| formula | space group | case | method | result | expt. |
|---|---|---|---|---|---|
| niobium platinum silicide (NbPtSi) | Pnma | - | DFT-PBE | bulk modulus K 216 GPa | - |
| CdI2-type MgBr<sub>2</sub> | - | Te<sub>Br</sub>, -0.5% (0001) epitaxial strain, dopant fraction 1/18 | PBE+D3(BJ) | lattice parameter along the a axis 3.795 Å; c lattice constant 6.396 Å; average of the 3 shortest interatomic distances from the doping site 2.886 Å; relative change in volume per atom 1.809 % | - |
| PtGeTe | Pca2<sub>1</sub> | - | DFT-HSE06 | computed E<sub>g</sub> (direct) 0.81 eV | - |
| PtNi5Al2 | R-3m | at 4 GPa | DFT-PBE | ΔV/V<sub>0</sub> -2.045 % | - |
| IrCu | P4/mmm | - | MACE-MPA-0 (machine-learned potential) | Voigt–Reuss–Hill shear modulus 65.58 GPa; Hill Young's modulus E<sub>H</sub> 178.8 GPa; C<sub>11</sub> 356.0 GPa; C<sub>12</sub> 175.4 GPa; C<sub>13</sub> 186.0 GPa; C<sub>33</sub> 219.1 GPa | - |
| cesium zirconium oxide (Cs<sub>2</sub>ZrO<sub>3</sub>) | Cmcm | - | the Bethe-Salpeter equation (on r2SCAN's bands) | total oscillator strength of the lowest bright exciton 0.27 per nm³; exciton singlet–triplet splitting 172.9 meV; BSE binding energy of the lowest singlet exciton 0.967 eV; energy of the first bright exciton relative to the lowest singlet exciton 0.000 meV | - |
| ScInAlN3 | P3m1 | - | DFT-PBEsol | atomic volume 11 Å3/atom | - |
| gold tin bromide (Au<sub>2</sub>SnBr<sub>6</sub>) | Fddd | - | r2SCAN+rVV10 | min ω<sub>opt</sub>(Γ) 21 1/cm; highest zone-centre vibrational frequency including the LO shift 276 1/cm | - |
| strontium–sulfur defect pair in the GaN lattice | - | - | VASP (PBE+U) | E<sub>t</sub> − E<sub>v</sub> 0.9119 eV; photoluminescence (PL) transition energy 1.94 eV; radiative electron capture coefficient 0.636 10⁻¹³ cm³/s | - |
| chromium gallium germanide (Cr<sub>6</sub>GaGe) | Pm-3 | - | DFT-r2SCAN | E<sub>f</sub> 0.0 eV per atom | - |
| magnesium cadmium sulfide (Mg<sub>5</sub>CdS<sub>6</sub>) | Cm | - | r2SCANh | total magnetic moment per atom 0.0 μB/atom | - |
| CsInTe4Zn2 | Ama2 | - | DFT-r2SCAN | atomic volume 37 Å3/atom | - |
| LaTaON<sub>2</sub> | Fmmm | - | DFT-HSE06 | computed band gap 1.6 eV | LaTaON2 (perovskite): optical gap = 2.0 eV (powder, from absorption onset wavelength, diffuse reflectance) |
| L10 PdHg | - | - | DFT-r2SCAN | transport spin polarization (negative if minority spins dominate) 0.0 %; lowest intraband plasma frequency over all polarization directions 5.94 eV; ħω_p (largest principal component) 7.97 eV; resistivity–MFP product 12.6 10⁻¹⁶ Ω m²; product of bulk resistivity and mean free path along the most favourable axis 9.5 10⁻¹⁶ Ω m²; ρ<sub>0λ</sub> along the worst transport axis 15.0 10⁻¹⁶ Ω m² | - |
| copper manganese oxide (Cu<sub>2</sub>MnO<sub>4</sub>) | Fd-3m | - | DFT-r2SCAN | total magnetic moment per atom 0.1 μB/atom | - |
| calcium lead telluride (CaPbTe<sub>2</sub>) | P4/mmm | - | r2SCAN+rVV10 | calculated density 6.28 g/cm³; E<sub>compound</sub> − E<sub>competing</sub> phases 8 meV per atom; cohesive energy per atom 3.78 eV per atom | - |
| 2H-MoTe2 | P63/mmc | - | r2SCAN+rVV10 | calculated density 7.57 g/cm³; E<sub>compound</sub> − E<sub>competing</sub> phases -79 meV per atom; cohesive energy per atom 3.98 eV per atom | density = 7.7 g/cm³ (hexagonal, 298 K), cohesive energy = 4.05 eV per atom (heats of formation) |
| indium gallium nitride (In<sub>2</sub>GaN<sub>3</sub>) | P-3m1 | - | RPBE+D3 | computed band gap 0.3 eV | - |
| zirconium tin telluride (ZrSnTe) | P4/nmm | wavelength: 633, thickness: 10 | r2SCAN+rVV10, for the best-conducting or the mean polarisation | lowest plasmon energy for the most conductive or the average polarisation 17.39 eV | - |
| shandite Ni<sub>3</sub>Sn<sub>2</sub>S<sub>2</sub> | - | at p = 7.5 GPa | MACE-MPA-0 (machine-learned potential) | atomic volume 15 Å3/atom | Ni3Sn2S2 (R-3m) at ambient pressure: volume = 16.25 Å³/atom (diffraction) |
| gallium nitride (GaN) | - | - | DFT-PBE | computed band gap 1.7 eV | band gap = 3.44 eV (wurtzite, 300 K) |
| PbFBr | P4/nmm | (100) surface, 8.3 Å film | rev-vdW-DF2 | VBM depth below vacuum 6.6 eV | - |
| SbP<sub>2</sub> | P2<sub>1</sub>/m | 2D sheet, 2 ML | DFT (LDA) | cleavage energy E<sub>cl</sub> 0.5 J m-2 | - |
| ordered Mg<sub>0.5</sub>Zn<sub>0.5</sub>O | P-4m2 | (100) biaxial strain, ε = -1% | PBE+rVV10L | electron band mass 0.26 m₀ | - |